Computed values

We ran r²SCAN on La2RhAl7 (P-4m2, No. 115) and found that its ε1 at 633 nm is -5.7 and its imaginary part of the dielectric constant at a wavelength of 633 nm is 28. We ran r²SCAN on Ti2Ir2Co2ZnGa (P-4m2) and found that its mean atomic volume is 13.4 A^3/atom. We ran r²SCAN+U on Cu3FeO6 (Cmmm) and found that its hull distance is 71 meV atom⁻¹ and its density ρ is 5.78 g/cc. When Ca4YbO(BO3)3 (Cm, No. 8) is calculated with r²SCAN, the magnetization is 0.053 T. When SrZn2PbTeSe3 (Pm, No. 6) is calculated with HSE06 (remark: without LO-TO splitting), the highest phonon wavenumber at q = 0 (without LO–TO splitting) is 227 cm^-1. We ran r²SCAN on Ca2Ni4ZnGa3 (P-4m2) and found that its maximum ρλ over the transport axes is 18.7 ×10⁻¹⁶ Ω m² and its spin polarisation of the current is 21 %. We ran r²SCAN on Sc4Ga2O (I4/mmm, No. 139) and found that its ε1 at 633 nm is 0.12 and its imaginary part of the dielectric constant at a wavelength of 633 nm is 15. When Cs3MnBr7 (P4/mbm, No. 127) is calculated with r²SCAN+U+rVV10, the effective density of states for holes at T = 300 K is 5.9e+20 cm⁻³, the energy offset ΔE to the next same-spin valence band is 0.00 eV and the separation of the valence-band edges of the two spin channels is 0.02 eV. When W2RuAl3 (P63/mmc) is calculated with HSE12s+SOC, the computed bandgap is 0.00 eV. We ran r²SCAN+rVV10 on C8H5NO4 (Pna21, No. 33) and found that its average net Bader charge per C atom is 0.30 e, its average net Bader charge per H atom is 0.13 e, its average net Bader charge per O atom is -0.84 e and its average net Bader charge per N atom is 0.36 e. As measured, CsInTe2 (C2/c) has a volume of 42.56 Å³/atom (293 K, diffraction). We ran PBEsol on CsInTe2 (I-4m2) and found that its mean atomic volume is 38.9 A^3/atom. When Ag2Au5Sb (Cmmm, No. 65) is calculated with r²SCAN, the mean Bader atomic volume of silver is 15.8 Å³, the mean Bader atomic volume of gold is 19.2 Å³ and the mean Bader atomic volume of antimony is 19.7 Å³. When Au(111) on RuSi(110) (caesium chloride structure) is calculated with r²SCAN+rVV10, the W_sep is 2.49 J/m^2, the work of adhesion (capped at twice the metal surface energy) is 2.45 J/m^2, the contact angle (CA) is 0 deg and the film–substrate separation is 2.38 Å. When Ca4Au3Sn (Pmm2, No. 25) is calculated with r²SCAN, the EFG Vzz (Sn) is 14.3 ×10²¹ V/m² and the η of the EFG at Sn is 0.39. We ran r²SCAN on Sc8As3Te4S (R-3m, No. 166) and found that its average net Bader charge per Sc atom is 1.60 e, its average net Bader charge per As atom is -1.92 e, its average net Bader charge per Te atom is -1.33 e and its average net Bader charge per S atom is -1.70 e. When orthorhombic silicon phosphide (Cmc21, No. 36) is calculated with r²SCAN, the Kurtz–Perry effective second-harmonic generation coefficient dKP is 3.12 pm/V, the maximum SHG coefficient d for parallel pump and harmonic polarizations is 3.96 pm/V and the Miller's rule coefficient Δ is 0.008 pm/V. When a neutral Yb vacancy in YbPt2B (P6222) (36-atom cell, from the pure elements) is calculated with r²SCAN+SOC (remark: doubtful: it includes the strain energy of another functional's geometry), the formation enthalpy is 4.54 eV. When CsRbZrCl6 (P-31c, No. 163) is calculated with r²SCAN+rVV10, the mean atomic volume is 35.6 A^3/atom. When Mn3Co (P-1, No. 2) is calculated with r²SCAN, the mean atomic volume is 13.0 A^3/atom. We ran r²SCAN+U+rVV10, by a search for non-collinear orders on barium cuprate (C2, No. 5) and found that its total magnetization from a noncollinear calculation is 0.00 μB per formula unit. We ran r²SCAN on ScMnPd14 (P4/mmm, No. 123) and found that its EFG Vzz (Sc) is -0.43 ×10²¹ V/m², its η of the EFG at Sc is 0.00, its Sc quadrupolar coupling constant CQ (absolute value) is 2.30 MHz, its highest NQR transition frequency for Sc is 0.493 MHz, its EFG Vzz (Mn) is -0.10 ×10²¹ V/m² and its η of the EFG at Mn is 0.00. We ran r²SCAN on KPt2S3 (R-3m) and found that its average electron effective mass is 0.53 m_0. When a Co2Si(100) [Pnma]/Y3GaO6(110) [Cmc21] stack is calculated with r²SCAN+rVV10, the minimum distance across the interface d_min is 1.84 Å and the interface dipole is 1.53 eV. We ran EAM (force field) on Au3CuAg2 (C2/m, No. 12) and found that its lowest Γ-point phonon frequency excluding acoustic modes (imaginary reported as negative) is 70.89 cm^-1. When a-(La2O3)0.429(HfO2)0.571 is calculated with r²SCAN+rVV10 (remark: a learned potential made the glass), the density ρ is 7.320 g/cc, the E is 92.371 GPa, the average coordination number of the cations is 6.423, the average bond distance is 2.340 Å and the per-atom formation energy is -3.741 eV per atom. When HfTiMnCo (F-43m, No. 216) is calculated with r²SCAN, the average net Bader charge per Hf atom is 1.21 e, the average net Bader charge per Ti atom is 1.26 e, the average net Bader charge per Mn atom is -1.11 e and the average net Bader charge per Co atom is -1.36 e. When the (101) surface of vanadyl arsenate (Pnma, No. 62) (O termination above V) is calculated with r²SCAN, the shift of the outer O atoms toward the vacuum, relative to the slab midplane is -0.06 Å. We ran r²SCAN+rVV10 on a-In28.57Zn14.29O57.14 (at.%) (remark: a learned potential made the glass; this method failed its lab check; its conductivities tend to be low) and found that its Allen-Feldman thermal conductivity at 600 K is 0.885 W/(m·K). We ran r²SCAN+rVV10 on Rb3TlNp3S8 (R-3m) and found that its atomization energy per atom is 4.53 eV per atom and its density ρ is 5.35 g/cc. When O_N in cubic zirconium(IV) nitride is calculated with r²SCAN with HSE06 band edges (remark: further charges may be stable), the (0/1+) donor level above the valence band is 1.56 eV and the (0/1+) donor level below the conduction band is 0.00 eV. We ran r²SCAN on AlOF (P41212) and found that its hull distance is 61 meV atom⁻¹, its atomization energy per atom is 5.93 eV per atom and its density ρ is 3.39 g/cc. We ran r²SCAN on the (201) surface of HfSn (P213, No. 198) and found that its γ_surf is 1.21 J/m^2.